Computed values

| Crystal | Symmetry | Case | Method | Volume [Å³ per atom] | experimental value |
|---|---|---|---|---|---|
| LaScO<sub>3</sub> | Imma | - | DFT (r2SCAN) | 13 | LaScO3 (Pnma): volume 13.31 Å³/atom (diffraction) |
| Na<sub>2</sub>WO<sub>2</sub>F<sub>4</sub> | Pbcn | - | DFT (r2SCAN) | 14 | volume 13.99 Å³/atom (diffraction) |
| vacancy-ordered double perovskite Rb2SnCl6 | Fm-3m | +2% uniaxial strain along [001] | MACE-MPA-0 (machine-learned potential) | 32 | unstrained Rb2SnCl6 (Fm-3m): volume 28.94 Å³/atom (diffraction) |
| V<sub>5</sub>Cu<sub>4</sub>Si<sub>4</sub> | I4/m | - | DFT (r2SCAN) | 13 | - |